Computed values

According to LDA, MgY3N (space group Pm-3m) has a cell volume per atom of 21.8 Å3/atom.
At the r²SCAN level, Ni2OCl2 (space group I41/amd) shows a cell volume per atom of 16.3 Å3/atom.
According to r2SCAN+rVV10, a random alloy of Mg0.75Mn0.25Te (space group P6_3mc) has a cell volume per atom of 32.9 Å3/atom.
According to r²SCAN, Zr2Ti3S2 (space group C2/m) has a cell volume per atom of 16.4 Å3/atom.
According to r²SCAN, La2S2Se (space group Immm) has a cell volume per atom of 33.3 Å3/atom.
At the r²SCAN level, LaRhGa (space group C2/m) shows a cell volume per atom of 21.5 Å3/atom.
At the r²SCAN level, AgIn5S4Se4 (space group P-42m) shows a cell volume per atom of 27.6 Å3/atom.
At the AM05 level, Pd (under biaxial strain of +0.8% in the (110) plane) shows a cell volume per atom of 14.6 Å3/atom. As measured, unstrained Pd (Fm-3m) has a volume of 14.71 Å³/atom (diffraction).
According to PET-OMat-S (machine-learned potential), WO3 (space group Pm-3m) has a cell volume per atom of 14.3 Å3/atom. Measurements on WO3 (P21/c) find a volume of 13.24 Å³/atom (diffraction).
At the r²SCAN level, Zr5Sb (space group C2/m) shows a cell volume per atom of 22.8 Å3/atom.
According to PET-OMat-S (machine-learned potential), ordered Sc0.5Al0.5N (space group Pmmn) has a cell volume per atom of 10.1 Å3/atom.
According to r2SCAN+rVV10, NiH4I2O10·6H2O (space group P2_1/c) has a cell volume per atom of 8.7 Å3/atom.
At the PET-OMAD-S+D3(BJ) (machine-learned potential) level, C7BrF4N (space group Pna2_1) (under an applied pressure of 4 GPa) shows a cell volume per atom of 11.4 Å3/atom. Measurements on C7BrF4N (Pna21) at ambient pressure find a volume of 14.34 Å³/atom (180 K, diffraction).
At the r²SCAN level, LaCu2Ge3 (space group I4/mmm) shows a cell volume per atom of 18.4 Å3/atom.
At the r²SCAN level, La3Rh4Ga4 (space group C2/m) shows a cell volume per atom of 20.9 Å3/atom.
At the r2SCAN+rVV10 level, Li2MgAs2 (space group P31m) shows a cell volume per atom of 18.0 Å3/atom.